Calculated properties

According to r²SCAN, GaSe, doped with 10^18.1 cm⁻³ Zn and 10^20.7 cm⁻³ Te, grown at 900 °C with anion share 1 has a log₁₀ of the hole density in cm⁻³ of 17.36, a log₁₀(compensating charge density/cm⁻³) of 14.37 and a chemical potential excess over saturation of -0.0845 eV.

According to an independent-particle absorption spectrum (r²SCAN+rVV10, shifted to HSE06's gap), RbInSiO4 (Pna21) (gap: HSE06, wavelength: 589, thickness: 500) has a computed blueshift of the optical absorption onset from the electronic band gap of 0.68 eV, an optical constant n at 589 nm of 1.66 and a birefringence Δn at 589 nm of 0.020.

According to GGA-PBEsol, zinc-blende ZnSe (F-43m) (-0.8% [001] uniaxial strain) has a Hill shear modulus of 28.71 GPa, an aggregate Young's modulus Y (VRH) of 75.30 GPa, a strain energy of 0.267 meV atom⁻¹, a uniaxial stress (tension positive) of -0.420 GPa and a Poisson's ratio (Hill) of 0.311. Measurements on unstrained ZnSe (F-43m) find a shear modulus of 28.9 GPa (polycrystal, ultrasonic pulse-echo overlap) and a Poisson's ratio of 0.29. Measurements on unstrained ZnSe (cubic, F-43m) find a Young's modulus of 67.2 GPa.

According to GGA-PBEsol, NaCl-type SrSe (under 2 GPa) has a Hill shear modulus of 31.86 GPa, an aggregate Young's modulus Y (VRH) of 79.95 GPa, a second-order elastic constant C11 of 129.8 GPa, a second-order elastic constant C12 of 16.62 GPa and a second-order elastic constant C44 of 21.25 GPa.

At the HSE level, LiFeCl4 (P-42c) shows a computed smallest direct band-gap energy Eg,dir of 3.71 eV.

At the r²SCAN+D4 level, LuHgSeBr (Cmcm) shows an electron density-of-states effective mass of 1.61 m_e, a smallest vertical gap to the next band up among states near the conduction band edge of 0.00 eV, a smallest principal value of the conduction-band effective mass tensor of 0.46 m_e, an electron effective mass in the heaviest direction of 33.24 m_e, a splitting between the lowest and next conduction bands at the conduction band minimum of 0.17 eV and a density of states effective mass of holes mdh of 1.48 m_e.

At the r²SCAN level, CdSe (P63/mmc) shows a V/N of 23.4 Å³ per atom. Measurements on CdSe (P63mc) find a volume of 28.05 Å³/atom (diffraction).

According to GGA-PBE, CsPrS2 (P63/mmc) has a calculated density of 4.36 g/cm3 and a formation energy with respect to competing phases of -139 meV atom⁻¹.

At the r²SCAN+SOC level, TiGa2 (I4/mmm) shows an E_form of -0.22 eV per atom.

According to rev-vdW-DF2, PbBi2PdSe4 (R-3m) has a calculated density of 8.28 g/cm3, a formation energy with respect to competing phases of 92 meV atom⁻¹ and a density of states at the Fermi level of 0.03 per eV per atom.

According to HSE, LiScO2 (I41/amd) has a computed smallest direct band-gap energy Eg,dir of 5.79 eV.

According to GGA-PBEsol, CuInO2 (P63/mmc) (lattice fixed to that of CuGaO2) has a static dielectric constant κ of 8.6.

At the r²SCAN level, WMoGe2Si2 (P4/mmm) shows a lowest zone-center optical phonon frequency (negative if imaginary) of 137.1 1/cm.

At the r²SCAN level, Cu3S4 (P-3m1) shows an E_form of -0.19 eV per atom.

At the r²SCAN level, Al (Fm-3m) shows a second-order elastic constant C44 of 49.55 GPa, a direction-averaged Drude plasma frequency of 12.34 eV, a direction-averaged resistivity scaling figure of merit (ρ0λ) of 5.361 10⁻¹⁶ Ω m², a Poisson's ratio (Hill) of 0.291, a polycrystalline longitudinal elastic wave velocity vl of 7.370 km/s and a transverse elastic wave velocity in the polycrystal of 4.003 km/s. Experiment gives Al (Fm-3m) a C44 of 28 GPa (fcc, single crystal, 300 K, literature measurements), a plasma energy of 14.9 eV, a product of resistivity and mean free path of 7.6 10⁻¹⁶ Ω m² (single crystal, by Fuchs' model, residual resistivity against thickness), a Poisson's ratio of 0.34 (pure, soft), a longitudinal speed of sound of 6.42 km/s (polycrystal, 295 K) and a transverse speed of sound of 3.13 km/s (fcc, resonant ultrasound spectroscopy).

At the HSE level, Na3BO3 (Cmc21) shows a computed Eg of 4.88 eV.

According to BLYP, a (110) slab of L10 NiCu (7.1 Å thick film) has a work function φ of 4.34 eV.

According to GGA-PBEsol, B2NP (I-42d) (+1.5% isotropic strain within the (110) plane) has an electron band mass of 0.34 m_e.

According to PBE+D3(BJ), CuAu-ordered In0.5Ga0.5P has an electron band mass of 0.08 m_e. Experiment gives In0.5Ga0.5P (alloy, F-43m) an electron mass of 0.092 m_e (film, optically detected cyclotron resonance).

According to GGA-PBEsol, ordered SnTe0.75Se0.25 (Pm-3m) has a V/N of 29.8 Å³ per atom.

At the GGA-PBE level, PbCl4 (I-43m) shows a V/N of 54.0 Å³ per atom. When PbCl4 (C2/c) is measured, the volume is 30.40 Å³/atom (150 K, diffraction).

According to r²SCAN, Cu3TaTe2Se2 (Cmm2) has a magnetic moment per atom of 0.00 μB per atom.

According to r²SCAN, a (001) slab of PrNi2Si2 (I4/mmm) (remark: on the Pr side of (001), nearest to Pr and Si) has a r2SCAN E_act for surface dissociation of NH3 (gas-phase initial state) of 0.21 eV, a r2SCAN activation energy for dissociation of adsorbed NH3 of 0.96 eV, an ETS for NH3 dissociation in r2SCAN of 0.21 eV and a DFT-r2SCAN energy of side-by-side NH3 dissociation products of -1.20 eV.

According to GGA-PBEsol, ordered Mg0.6Zn0.4O (R-3m) has a lowest zone-center optical phonon frequency (negative if imaginary) of 91.89 1/cm.

According to DFT-LDA, OsP2 (Immm) has a computed Eg of 0.00 eV. Experiment gives OsP2 (Pnnm) an optical gap of 1.2 eV (ceramic, 298 K, approximate, sintered sample, diffuse reflectance).

According to r²SCAN, antiperovskite Y3TlC (Pm-3m) has a computed Eg of 0.00 eV.

At the r²SCAN level, As2SeS2 (Cm) shows a V/N of 29.6 Å³ per atom.

At the r²SCAN level, β-NaN3 (relaxed from R-3m) shows a computed Eg of 4.43 eV.

According to r²SCAN+D4, BiSbTe2Se (R-3m) has a calculated density of 6.88 g/cm3 and a formation energy with respect to competing phases of 27 meV atom⁻¹.

According to GGA-PBE, ScPt2Zn (Fm-3m) has a computed Eg of 0.00 eV.

According to r²SCAN+rVV10, MnCl3 (R3) has a separation ΔE between the top valence band and the next lower band at the hole band edge of 0.00 eV, a smallest vertical gap to the next band up among states near the conduction band edge of 0.00 eV and a smallest energy separation to the next band among states near the valence band maximum of 0.00 eV.

According to HSE, Sc5Al3O12 (Ia-3d) has a computed Eg of 5.56 eV.